r2SCAN run on Zr₂GaBi₃ (P4̄m2) finished: magnitude of the Ga quadrupole coupling constant = 45.3 MHz, highest nuclear quadrupole resonance frequency of gallium = 22.7 MHz
r2SCAN run on CoNi₂Zn₄ (I4/mmm) finished: magnitude of the Ni quadrupole coupling constant = 2.94 MHz, highest nuclear quadrupole resonance frequency of nickel = 1.51 MHz, zz component of the Zn electric-field-gradient tensor in its principal axis system = 6.83 ×10²¹ V/m², ηQ(Zn) = 0.21, magnitude of the Zn quadrupole coupling constant = 20.2 MHz, highest nuclear quadrupole resonance frequency of zinc = 5.99 MHz
r2SCAN run on Ti2CoNiRh2Al2 (P-4m2) finished: magnitude of the Co quadrupole coupling constant = 0.687 MHz, highest nuclear quadrupole resonance frequency of cobalt = 0.147 MHz, zz component of the Al electric-field-gradient tensor in its principal axis system = -0.09 ×10²¹ V/m², ηQ(Al) = 0.89, magnitude of the Al quadrupole coupling constant = 0.320 MHz, highest nuclear quadrupole resonance frequency of aluminum = 0.086 MHz
r2SCAN run on CsInHfF₆ (P312) finished: magnitude of the In quadrupole coupling constant = 61.5 MHz, highest nuclear quadrupole resonance frequency of indium = 10.3 MHz, zz component of the Hf electric-field-gradient tensor in its principal axis system = 7.36 ×10²¹ V/m², ηQ(Hf) = 0.00, magnitude of the Hf quadrupole coupling constant = 600 MHz, highest nuclear quadrupole resonance frequency of hafnium = 129 MHz
r2SCAN run on SrAlF₅ (strontium aluminum fluoride) (P2₁2₁2₁) finished: magnitude of the Al quadrupole coupling constant = 5.54 MHz, highest nuclear quadrupole resonance frequency of aluminum = 1.66 MHz
r2SCAN+U run on Rb₂BiCo₃F₁₂ (C2/m) finished: magnitude of the Bi quadrupole coupling constant = 312 MHz, highest nuclear quadrupole resonance frequency of bismuth = 51.8 MHz
r2SCAN+rVV10 run on C₁₈H₁₅CrNO₃ (P1̄) finished: magnitude of the Cr quadrupole coupling constant = 12.8 MHz, highest nuclear quadrupole resonance frequency of chromium = 6.40 MHz
r2SCAN run on Mg₂Ni₃Si (P6₃/mmc) finished: magnitude of the Ni quadrupole coupling constant = 10.8 MHz, highest nuclear quadrupole resonance frequency of nickel = 6.10 MHz, zz component of the Si electric-field-gradient tensor in its principal axis system = -3.54 ×10²¹ V/m², ηQ(Si) = 0.00
r2SCAN run on Ba(OH)Cl (Pnma) finished: magnitude of the O quadrupole coupling constant = 8.26 MHz, highest nuclear quadrupole resonance frequency of oxygen = 2.48 MHz, zz component of the H electric-field-gradient tensor in its principal axis system = 4.29 ×10²¹ V/m², ηQ(H) = 0.01, magnitude of the H quadrupole coupling constant = 0.297 MHz, highest nuclear quadrupole resonance frequency of hydrogen = 0.223 MHz
r2SCAN+rVV10 run on C₁₆H₁₃IN₂S (P1̄) finished: magnitude of the I quadrupole coupling constant = 34.0 MHz, highest nuclear quadrupole resonance frequency of iodine = 9.75 MHz
r2SCAN+rVV10 run on RbNpCl₂F₆ (Immm) finished: magnitude of the Cl quadrupole coupling constant = 112 MHz, highest nuclear quadrupole resonance frequency of chlorine = 56.2 MHz
r2SCAN run on Hf4TiZn (P4/mmm) finished: magnitude of the Zn quadrupole coupling constant = 4.40 MHz, highest nuclear quadrupole resonance frequency of zinc = 1.32 MHz
r2SCAN+U run on NaSrTiF₆ (P2₁2₁2₁) finished: magnitude of the Sr quadrupole coupling constant = 13.8 MHz, highest nuclear quadrupole resonance frequency of strontium = 2.23 MHz, zz component of the Ti electric-field-gradient tensor in its principal axis system = 6.79 ×10²¹ V/m², ηQ(Ti) = 0.26, magnitude of the Ti quadrupole coupling constant = 40.5 MHz, highest nuclear quadrupole resonance frequency of titanium = 8.62 MHz
r2SCAN run on CoRh₃Zn₂ (P4/mmm) finished: magnitude of the Zn quadrupole coupling constant = 0.725 MHz, highest nuclear quadrupole resonance frequency of zinc = 0.217 MHz
r2SCAN run on Hf₂Ru₅InB₂ (P4/mbm) finished: magnitude of the In quadrupole coupling constant = 80.0 MHz, highest nuclear quadrupole resonance frequency of indium = 13.3 MHz, zz component of the B electric-field-gradient tensor in its principal axis system = 0.23 ×10²¹ V/m², ηQ(B) = 0.25, magnitude of the B quadrupole coupling constant = 0.230 MHz, highest nuclear quadrupole resonance frequency of boron = 0.116 MHz
r2SCAN+rVV10 run on Y6Ge2BiTe3 (C2/m) finished: magnitude of the Bi quadrupole coupling constant = 46.0 MHz, highest nuclear quadrupole resonance frequency of bismuth = 7.40 MHz
r2SCAN run on ThCuAsO (P4/nmm) finished: magnitude of the Cu quadrupole coupling constant = 1.48 MHz, highest nuclear quadrupole resonance frequency of copper = 0.741 MHz, zz component of the As electric-field-gradient tensor in its principal axis system = 1.96 ×10²¹ V/m², ηQ(As) = 0.00, magnitude of the As quadrupole coupling constant = 14.8 MHz, highest nuclear quadrupole resonance frequency of arsenic = 7.38 MHz
r2SCAN run on VIrGa (Cmcm) finished: magnitude of the Ga quadrupole coupling constant = 8.63 MHz, highest nuclear quadrupole resonance frequency of gallium = 4.95 MHz
r2SCAN+rVV10 run on MnTaS₄ (P2/m) finished: magnitude of the Ta quadrupole coupling constant = 1118 MHz, highest nuclear quadrupole resonance frequency of tantalum = 219 MHz
r2SCAN+U run on CuMoSbO₆ (P4₂nm) finished: magnitude of the Mo quadrupole coupling constant = 2.85 MHz, highest nuclear quadrupole resonance frequency of molybdenum = 0.849 MHz, zz component of the Sb electric-field-gradient tensor in its principal axis system = -10.5 ×10²¹ V/m², ηQ(Sb) = 0.61, magnitude of the Sb quadrupole coupling constant = 138 MHz, highest nuclear quadrupole resonance frequency of antimony = 38.8 MHz
r2SCAN+U run on BaMn(CO3)F2 (P63/m) finished: magnitude of the Mn quadrupole coupling constant = 34.9 MHz, highest nuclear quadrupole resonance frequency of manganese = 10.5 MHz, zz component of the C electric-field-gradient tensor in its principal axis system = 3.17 ×10²¹ V/m², ηQ(C) = 0.00, zz component of the O electric-field-gradient tensor in its principal axis system = 11.2 ×10²¹ V/m², ηQ(O) = 0.73
r2SCAN run on CaCoRhGe₂ (I4̄m2) finished: magnitude of the Co quadrupole coupling constant = 23.8 MHz, highest nuclear quadrupole resonance frequency of cobalt = 5.11 MHz, zz component of the Rh electric-field-gradient tensor in its principal axis system = -0.32 ×10²¹ V/m², ηQ(Rh) = 0.32, zz component of the Ge electric-field-gradient tensor in its principal axis system = 6.07 ×10²¹ V/m², ηQ(Ge) = 0.17
r2SCAN run on LaGaO₃ (lanthanum gallate) (I4/mcm) finished: magnitude of the Ga quadrupole coupling constant = 1.48 MHz, highest nuclear quadrupole resonance frequency of gallium = 0.742 MHz [observed: LaGaO3 (Pnma): quadrupole coupling 2 MHz (for Ga, for ⁶⁹Ga, by solid-state NMR, on a powder)]
r2SCAN run on Zr2CoCu (Amm2) finished: magnitude of the Cu quadrupole coupling constant = 28.8 MHz, highest nuclear quadrupole resonance frequency of copper = 14.4 MHz
r2SCAN+U run on CrVAsO6 (P42nm) finished: magnitude of the V quadrupole coupling constant = 11.9 MHz, highest nuclear quadrupole resonance frequency of vanadium = 2.55 MHz, zz component of the As electric-field-gradient tensor in its principal axis system = 1.25 ×10²¹ V/m², ηQ(As) = 0.40, magnitude of the As quadrupole coupling constant = 9.39 MHz, highest nuclear quadrupole resonance frequency of arsenic = 4.82 MHz
r2SCAN+rVV10 run on Cs3ScBi2 (Ibam) finished: magnitude of the Bi quadrupole coupling constant = 142 MHz, highest nuclear quadrupole resonance frequency of bismuth = 23.4 MHz
r2SCAN+rVV10 run on BaInAsO (Pmc2₁) finished: magnitude of the In quadrupole coupling constant = 212 MHz, highest nuclear quadrupole resonance frequency of indium = 33.4 MHz, zz component of the As electric-field-gradient tensor in its principal axis system = -20.6 ×10²¹ V/m², ηQ(As) = 0.67, magnitude of the As quadrupole coupling constant = 155 MHz, highest nuclear quadrupole resonance frequency of arsenic = 83.0 MHz
r2SCAN run on SrLaNi₈B₂ (P6/mmm) finished: magnitude of the La quadrupole coupling constant = 61.3 MHz, highest nuclear quadrupole resonance frequency of lanthanum = 13.1 MHz, zz component of the B electric-field-gradient tensor in its principal axis system = -0.41 ×10²¹ V/m², ηQ(B) = 0.00, magnitude of the B quadrupole coupling constant = 0.399 MHz, highest nuclear quadrupole resonance frequency of boron = 0.199 MHz
r2SCAN run on CeNi2As2 (I4/mmm) finished: magnitude of the As quadrupole coupling constant = 113 MHz, highest nuclear quadrupole resonance frequency of arsenic = 56.7 MHz
r2SCAN run on CaMgSnF₆ (P312) finished: magnitude of the Mg quadrupole coupling constant = 1.41 MHz, highest nuclear quadrupole resonance frequency of magnesium = 0.424 MHz, zz component of the Sn electric-field-gradient tensor in its principal axis system = -0.022 ×10²¹ V/m², ηQ(Sn) = 0.00, zz component of the F electric-field-gradient tensor in its principal axis system = 3.91 ×10²¹ V/m², ηQ(F) = 0.86
r2SCAN run on Mo₂N (dimolybdenum nitride) (I4₁/amd) finished: magnitude of the N quadrupole coupling constant = 0.490 MHz, highest nuclear quadrupole resonance frequency of nitrogen = 0.367 MHz
r2SCAN run on SrIrSb (Pnma) finished: magnitude of the Sb quadrupole coupling constant = 103 MHz, highest nuclear quadrupole resonance frequency of antimony = 30.6 MHz